r2SCAN+rVV10 gives C5H7N3 [P212121] an energy above the convex hull of 127 meV per atom, a cohesive energy of 4.72 eV atom⁻¹ and a density of 1.47 g/cc. DFT (r2SCAN) gives NbMo [R-3m] a density of 9.118 g/cc, an average nearest-neighbour interatomic distance of 2.733 Å, a length of lattice vector a of 3.101 Å, a cell parameter along the c axis of 12.39 Å and a minimum pair distance r$_{min}$ around Mo sites of 2.733 Å. DFT (r2SCAN) predicts that a (001) slab of In$_3$Na$_3$O$_8$Pd [C2/m] (remark: may be polar) has a γ$_{surf}$ of 1.6 J/m^2. r2SCAN+rVV10 with HSE06 band edges gives a S monovacancy in Ge$_2$P$_2$S$_6$ [Pc] (site 2a at 0.97 0.23 0.55) (remark: further charges may be stable) a trap level E$_t$ − E$_v$ (2+/+) of 0.13 eV, a trap depth E$_c$ − E$_t$ (2+/+) of 2.76 eV, a trap level E$_t$ − E$_v$ (+/0) of 0.29 eV, a trap depth E$_c$ − E$_t$ (+/0) of 2.60 eV, a trap level E$_t$ − E$_v$ (0/-) of 2.33 eV and a trap depth E$_c$ − E$_t$ (0/-) of 0.56 eV. DFT (r2SCAN) gives Al$_2$CuS$_4$ [Fd$\bar{3}$m] a V/N of 17 Å³/atom. DFT (r2SCAN) predicts that Si2ON2 [Cmc21] has an energy spacing of the two uppermost valence bands of 0.37 eV. DFT-PBEsol predicts that CdCu$_4$Sc [F$\bar{4}$3m] has a lowest zone-centre optic mode frequency (negative when imaginary) of 111.7 1/cm. r2SCAN+rVV10 with HSE06 band edges predicts that I4/mmm In(101) on R-3m Ba2NF(10-14) (remark: this method failed a lab check: a barrier's change between two metals on one substrate) has a barrier height Φ$_{Bn}$ of 0.405 eV and a barrier height Φ$_{Bp}$ of 1.43 eV. r2SCAN with HSE06 band edges gives an Al monovacancy in AlCOSc [P6$_3$mc] (in the growth that favours it most) (remark: further charges may be stable) a formation energy at the VBM for charge state -3 of 8.83 eV. r2SCAN+SOC predicts that holes in CuInZrS3 [Cmcm] (remark: The undoped crystal's own electrons and holes change the coefficient by 10 μV/K or more up to 10¹⁸ per cm³ at 600 K and up to 10¹⁹ at 900 K, and the second set's often at heavier doping and lower temperature too. Those values hang on the gap, and on giving electrons and holes the same relaxation time. r2SCAN usually makes a gap too narrow. HSE06 gives these bands a gap of 1.14 eV) has a thermoelectric power (TEP) at 600 K with doping of 1e+18 per cubic centimetre of 568 μV/K, a thermoelectric power (TEP) at 600 K with doping of 1e+19 per cubic centimetre of 391 μV/K, a thermoelectric power (TEP) at 600 K with doping of 1e+20 per cubic centimetre of 204 μV/K and a thermoelectric power (TEP) at 600 K with doping of 1e+21 per cubic centimetre of 78 μV/K. DFT (r2SCAN) predicts that As$_3$Rh$_4$Si [Pm] has a stiffness matrix element C$_{11}$ of 297 GPa, a stiffness matrix element C$_{12}$ of 150 GPa, a stiffness matrix element C$_{13}$ of 124 GPa, a stiffness matrix element C$_{22}$ of 244 GPa, a stiffness matrix element C$_{23}$ of 139 GPa and a stiffness matrix element C$_{33}$ of 262 GPa. r2SCAN+rVV10 with HSE06 band edges predicts that a native As interstitial in Al$_2$AsSb [I$\bar{4}$2d] (in the growth that favours it most) has a formation energy at the VBM for charge state +2 of 2.77 eV, a formation energy at the VBM for charge state +1 of 2.89 eV, a formation energy at the VBM for charge state 0 of 3.57 eV and a formation energy at the VBM for charge state -1 of 4.40 eV. SG4 gives Ta$_5$Ti$_2$ [I4/mmm] (-1.2% biaxial strain in the (100) plane) a calculated energy gap of 0.0 eV. hybrid DFT (HSE06) predicts that a (10$\bar{1}$0) slab of Ag$_2$InO$_4$Sc [P$\bar{3}$m1] (8.4 Å film) has a calculated E$_g$ (direct) of 2.743 eV. hybrid DFT (HSE06) predicts that a (100) slab of EuKO$_3$Pd [C2/m] (terminated by O over EuO, from the bulk band edges) has a surface electron affinity of 1.9 eV. DFT (r2SCAN) predicts that Cs2Na3H5 [C2/m] has a V/N of 22 Å³/atom. r2SCAN+D3(BJ) gives an isolated sheet of In$_2$SSe (two layers, parallel, S over a hollow) a calculated energy gap of 1.6 eV. DFT (r2SCAN) gives Pt5Cu4Zn [P4/mmm] a V$_{zz}$ at the Zn nucleus of -2.87 ×10²¹ V/m², an EFG asymmetry parameter η at the Zn site of 0.00, a modulus of the zinc nuclear quadrupole coupling e²Qq/h of 8.46 MHz and a highest Zn NQR frequency of 2.54 MHz. DFT-PBEsol gives Al$_3$ScSe$_4$Te$_2$ [C2] a formation enthalpy of -0.8 eV atom⁻¹. When K2Te2Zn (Ibam) is measured, the band gap is 3.0 eV (powder, optical). DD-r2SCANH with spin-orbit coupling gives K$_2$Te$_2$Zn [Ibam] a calculated energy gap of 3.3 eV. DFT (r2SCAN) predicts that Pd5ZnSe [P4/mmm] has a V$_{zz}$ at the Zn nucleus of -0.41 ×10²¹ V/m², an EFG asymmetry parameter η at the Zn site of 0.00, a modulus of the zinc nuclear quadrupole coupling e²Qq/h of 1.21 MHz, a highest Zn NQR frequency of 0.362 MHz, a V$_{zz}$ at the Se nucleus of -2.14 ×10²¹ V/m² and an EFG asymmetry parameter η at the Se site of 0.00. DFT (r2SCAN) gives Zr3TiAl8 [R3m] a V$_{zz}$ at the Ti nucleus of -0.22 ×10²¹ V/m², an EFG asymmetry parameter η at the Ti site of 0.00, a modulus of the titanium nuclear quadrupole coupling e²Qq/h of 1.33 MHz and a highest Ti NQR frequency of 0.285 MHz. hybrid DFT (HSE06) gives the (110) surface of YAg2Al [Fm-3m] (9.5 Å film) an electronic DOS in a window of about ±0.2 eV centered on the Fermi energy of 0.445 states/eV per atom. HSE06+SOC predicts that the Ge–AlAs$_{1-x}$P$_x$ (x = 0.4375) heterointerface (substrate: Ge(110)) (remark: this method failed a lab check: barrier for electrons) has a conduction band step from Ge to AlAs$_{0.5625}$P$_{0.4375}$ of -0.124 eV. PBEsol+DMFT gives a (010) slab of CoFe$_3$Mn [Imm2] (5.2 Å film) a calculated energy gap of 0.0 eV. DFT-PBEsol predicts that AlAu [P$\bar{6}$m2] (3 + 3 superlattice) has an electronic DOS in a window of about ±0.4 eV centered on the Fermi energy of 0.339 states/eV per atom, a polarization-averaged intraband plasma energy of 7.195 eV, a Drude plasma frequency for light polarized in the basal plane of 7.455 eV, an ω$_p$ ∥ c of 6.645 eV, a product of resistivity and electron mean free path, averaged over directions of 10.03 10⁻¹⁶ Ω m² and a ρ$_{0λ}$ within the basal plane of 9.105 10⁻¹⁶ Ω m². r2SCAN+D3(BJ) predicts that Mg$_4$STe$_3$ [Amm2] has a harmonic mean of the directional hole effective masses of 0.486 m_0. SevenNet-0 (machine-learned potential) predicts that InN$_4$Sc$_2$Y [Pmm2] (+2% biaxial strain in the (010) plane, other dimensions held) has an E$_{strained}$ − E$_{unstrained}$ of 12.34 meV per atom and a half-trace of the in-plane stress tensor (compression negative) of 7.397 GPa. DFT (r2SCAN) predicts that BaC$_2$N$_4$Zn [Pbca] has a r2SCAN high-frequency relative permittivity of 3.45. r2SCAN+SOC gives CrMnCuAu [I-4m2] an anisotropy constant K of 2.72 MJ/m³ and a magnetic anisotropy ΔE of 0.49 meV per magnetic atom. HSEsol gives LaN$_3$SrTi [C2/c] a calculated energy gap of 2.9 eV. r2SCAN+SOC predicts that C$_{14}$H$_{20}$N$_6$NiS$_4$ [P$\bar{1}$] has a spin splitting of the valence band of 0.00 meV, a valence-band spin-splitting strength α$_v$ of 0.00 eV Å, a spin-orbit-induced spin splitting in the conduction band of 0.00 meV and a spin-splitting coefficient α$_{CB}$ of 0.00 eV Å.